According to PBEsol with the coupling to phonons, NiAs-type TiAs (P63/mmc) has an electronic specific heat coefficient γ of 5.39 mJ/(mol K²).
According to a search for the first decomposition (r²SCAN+U), in part estimated by learned potentials, Cs3MnO4 (P2_1/m, no. 11) (remark: the crystal is unstable) has a reaction energy for O2 evolution of 5.37 eV per molecule.
According to DFT-r2SCAN, HfBeC (P-6m2, no. 187) has a ρ of 11.02 g cm⁻³, an energy above the lowest-energy combination of other phases of 107 meV/atom, a cohesive energy of 6.57 eV per atom and a DOS at EF of 0.05 per eV per atom.
According to PBE+D3(BJ), a sheet of TaS2 (R-3m) (2 layers) has a cleavage energy of 0.61 J/m^2.
According to PET-OMat-S (machine-learned potential), AlB2-type ZrB2 (-0.8% (11-20) biaxial strain) has a lowest optical phonon frequency at Γ (imaginary shown as negative) of 455.1 cm-1.
At the DFT-r2SCAN level, CsNaCo4As4 (I4mm, no. 107) shows a net spin moment of 0.00 Bohr magnetons per atom.
At the r²SCAN+rVV10 level, K2NiPt2Te4 (Fmmm, no. 69) shows a CBM effective mass of 0.45 m_0.
At the DFT-r2SCAN level, NaLaCdO3 (Imm2, no. 44) shows an E_form of -2.32 eV per atom.
According to DFT-PBEsol, rhombohedral Al4C3 (-1.6% (0001) biaxial strain) has a lowest optical phonon frequency at Γ (imaginary shown as negative) of 165.4 cm-1, an average lattice thermal conductivity at room temperature of 31.54 W/m-K, a κL (⊥ c, 300 K) of 34.10 W/m-K, a c-axis phonon thermal conductivity κph at room temperature of 26.43 W/m-K and a directionally averaged lattice thermal conductivity at room temperature without isotope scattering of 31.62 W/m-K.
According to r²SCAN+rVV10, Ba2SrI3Br3 (P-6) has an E_form of -2.30 eV per atom.
At the DFT-r2SCAN level, the (011) surface of Ca2TiO4 (P21/c) shows a surface energy of 0.93 J/m^2.
At the DFT-r2SCAN level, TcAlGe (P4/nmm, no. 129) shows a net spin moment of 0.00 Bohr magnetons per atom.
At the r²SCAN+rVV10 level, Y3Bi4O8Cl5 (P4mm) shows an energy above the lowest-energy combination of other phases of 45 meV/atom.
At the DFT-r2SCAN level, Sc2MoC2N (P-3m1, no. 164) shows a volume per atom of 11.2 Å^3/atom.
According to DFT-r2SCAN, ScInF6 (P2/c) has a ρ of 3.75 g cm⁻³, an energy above the lowest-energy combination of other phases of 2 meV/atom and a cohesive energy of 4.99 eV per atom.
According to DFT-r2SCAN, BaEuO2 (R-3m, no. 166) (remark: the magnetic order is undecided) has a net spin moment of 1.72 Bohr magnetons per atom.
According to DFT-PBEsol, zinc-blende CdS (F-43m) (+2% biaxial strain in the (111) plane) has a bulk modulus of 55 GPa. Experimentally, unstrained CdS (P63mc) has a bulk modulus of 60.7 GPa.
At the DFT-HSE06 level, Tl2Hf3O7 (P21/m) shows a calculated direct gap Eg^dir of 3.68 eV, a calculated Eg^SOC of 3.32 eV, a ρ of 8.39 g cm⁻³ and an energy above the lowest-energy combination of other phases of 60 meV/atom.
According to DFT-r2SCAN, Li3MgPt2Ge2 (R3m) has an E_form of -0.65 eV per atom.
At the DFT-r2SCAN level, β-MgAgSb (P4/nmm) shows a bulk modulus of 62 GPa.
At the PBE+D4 level, zinc-blende BP (pressure: 2 GPa) shows a hole effective mass mh* harmonically averaged over directions of 0.284 m_0.
According to DFT-r2SCAN, SrCa2Mg6N6 (P-31m) has a calculated Kane energy parameter of the lowest vertical band-to-band transition of 3.83 eV.
According to DFT-r2SCAN, ThPtSi (I41md) has a mean linear thermal expansion coefficient at room temperature within the full quasi-harmonic approximation (r2SCAN) of 8.3 10⁻⁶/K and a degree of cancellation of the positive CTE contribution by negative thermal expansion (NTE) modes at room temperature, calculated with r2SCAN of 0.0 %.
At the DFT-PBEsol level, Ce2GaSb4As (I4mm, no. 107) (biaxially strained by -3.6% in the (001) plane, cell otherwise fixed) shows a calculated electronic band gap of 0.00 eV.